First-principles data

formula	symmetry	system	functional	remark	result	measured
ScSe2	C2/m, #12	600 K	r2SCAN	-	upper cut-off frequency enclosing 50% of the integrated spectral thermal conductivity κ(ω) for 100 nm grains 63 cm^-1; upper cut-off frequency enclosing 90% of the integrated spectral thermal conductivity κ(ω) for 100 nm grains 161 cm^-1	-
CeYBiO2	I4mm, #107	-	r2SCAN	-	Ce-5d N(EF) per eV per Ce atom 0.082; Ce-4f N(EF) per eV per Ce atom 1.62; Y-4d N(EF) per eV per Y atom 0.11; Bi-6s N(EF) per eV per Bi atom 0.023; Bi-6p N(EF) per eV per Bi atom 0.54; O-2p N(EF) per eV per O atom 0.028	-
K3Sc3USe8	R-3m, #166	-	HSE06	-	calculated band gap 2.08 eV	-
Rb2Tm2NpS6	C2/m, #12	-	r2SCAN+rVV10	-	occupation n_3p per S atom 4.8; S 3p-band center vs. VBM (occupied states) -1.88 eV	-
Pb2MgTeO6	Fm-3m	-	r2SCAN	-	volume per atom 12.7 Å³/atom	volume 12.79 Å³/atom (diffraction)
Fe2(SeO3)3	P63/m	-	PBEsol	-	volume per atom 14.2 Å³/atom	volume 14.04 Å³/atom (293 K, diffraction)
Cu2AsO5	Cmcm, #63	-	r2SCAN	-	electric field gradient (EFG) Vzz at copper nuclei -7.04 ×10²¹ V/m²; copper electric field gradient (EFG) asymmetry parameter 0.83; abs(CQ) for Cu 37.5 MHz; max. NQR freq. (Cu) 20.8 MHz; electric field gradient (EFG) Vzz at arsenic nuclei 17.8 ×10²¹ V/m²; arsenic electric field gradient (EFG) asymmetry parameter 0.12	-
In5GaP3As3	Cm, #8	-	MACE-MPA-0 (machine-learned potential)	without LO-TO splitting	highest Γ-point phonon frequency 314 cm^-1	-
Hf2BTe	P63/mmc	-	r2SCAN	-	compression modulus 129 GPa	-
Rh8In4Ga4H	P4/mmm, #123	NM calculation	r2SCAN	-	volume per atom 14.3 Å³/atom	-
LaTiAs2	R-3m, #166	-	r2SCAN	-	formation enthalpy -1.32 eV atom⁻¹	-
Co3RuB5	P-1, #2	gap: HSE06, wavelength: 248, period: 100, width: 30, height: 150	r2SCAN, with independent particles	-	248 nm refractive index (RI) of the film 2.55; k_film(248 nm) 1.86	-
BaGe3Se4	Pm, #6	-	r2SCAN+rVV10	-	∂Eg/∂p -24.2 meV/GPa; calculated volumetric deformation potential of the energy gap 0.80 eV; calculated slope of the minimum direct gap vs. ln(V/V0) 0.80 eV; K 33.1 GPa	-
Ga3Al13	Amm2, #38	-	r2SCAN	-	shear modulus G 27.7 GPa; tensile modulus 75.1 GPa; Poisson's ratio 0.35; ρ_calc 3.61 g/cm³; K 85.6 GPa; universal anisotropy index A^U 0.21	-
CuZn2AlS4	I-42m, #121	-	r2SCAN	signs depend on the cell's orientation	frequency-doubling coefficient d14 -2.48 pm/V	-
scheelite-type dysprosium niobate	-	-	r2SCAN	-	ε∞ 4.45; lattice contribution to the static dielectric constant 14.1; optical refractive index 2.11; linear birefringence 0.067; sub-bandgap reflectance 0.127; clamped-ion polarisability 9.43 Å³ per formula unit	-